Computed values

crystal & symmetry & system & measured & functional & average volume per atom [Å^3/atom] \\
\hline
hcp Y & P63/mmc & - & volume = 33.18 Å³/atom (diffraction) & PET-OMAD-S (machine-learned potential) & 31.3 \\
zinc-blende cadmium sulfide & - & 4 GPa & CdS (F-43m) at ambient pressure: volume = 24.81 Å³/atom (diffraction) & SCAN & 23.7 \\